First-principles data

With HSE06 hybrid DFT, we obtain for F12 Ir1 K6 [R-3] a calculated band gap in one spin channel of 2.05 eV.
With HSE06 hybrid DFT, we obtain for Ag1 In2 [P6_3/mmc] an average volume per atom of 22.8 Å3/atom. In experiments on Ag1 In2 (I4/mcm), the volume is 22.17 Å³/atom (diffraction).